DFT results

[r2SCAN] HoPt₇Si₂ (I4/mmm) (remark: 4f moments left out): magnetic moment = 0.00 μB per atom
[PBEsol] CrF₆Ge (P1̄), with the lattice vectors of CuGeF₆: magnetic moment = 0.50 μB per atom
[r2SCAN] AlGe₃Ni₂ (P4̄m2): magnetic moment = 0.00 μB per atom
[PBEsol] PuSb (Fm-3m): magnetic moment = 2.51 μB per atom; vs expt.: saturation moment per atom 0.34 μB (single crystal, 5 K, SQUID magnetization)
[r2SCAN+rVV10] ClCoS (Pmmn): magnetic moment = 0.00 μB per atom
[r2SCAN] Al₂GeS (P4̄m2): magnetic moment = 0.00 μB per atom
[r2SCAN+rVV10] FeRu₃Te₄Zr₄ (I4̄2m): magnetic moment = 0.00 μB per atom
[r2SCAN] CuZn3O(PO4)2 (C2/m): magnetic moment = 0.00 μB per atom
[r2SCAN+U+rVV10] Br₆Fe₂Li (C2/c): magnetic moment = 0.00 μB per atom
[r2SCAN] NbTi (Pm3̄m): magnetic moment = 0.00 μB per atom
[r2SCAN] AlMn₂O₂Ru₂Zr₇ (Imm2): magnetic moment = 0.00 μB per atom
[r2SCAN+U] MnO₅ScTi (P2₁/m) (remark: the magnetic order is undecided): magnetic moment = 0.50 μB per atom
[SCAN+rVV10] MnAl (Pm-3m), +2% biaxial strain in the (111) plane, other dimensions held: magnetic moment = 1.69 μB per atom
[r2SCAN] As₃MoNi₃ (Pbam): magnetic moment = 0.00 μB per atom
[r2SCAN+U] O₆TiV₂ (Pnnm): magnetic moment = 0.00 μB per atom
[r2SCAN+SOC] GeSbV(100) surface (P4/nmm), t_film = 3.6 Å: magnetic moment = 0.67 μB per atom
[r2SCAN+U] low-temperature clinopyroxene LiO₆Si₂V: magnetic moment = 0.00 μB per atom
[r2SCAN+U] Li₁₂Mo₅O₁₇ (P1̄): magnetic moment = 0.03 μB per atom
[r2SCAN] Ca₂I₂O₄SiSn (P1̄): magnetic moment = 0.00 μB per atom
[rev-vdW-DF2] PoTe5 (Cmcm): magnetic moment = 0.00 μB per atom
[r2SCAN+U] MgMo₂O₅ (Cmcm): magnetic moment = 0.00 μB per atom
[r2SCAN] Co₃Fe₄Sc (P4/mmm): magnetic moment = 0.00 μB per atom
[HISS] CoFe₁₀Pd (P1̄): magnetic moment = 2.62 μB per atom
[r2SCAN+rVV10] Fr₂O₂Zn (I4/mmm): magnetic moment = 0.00 μB per atom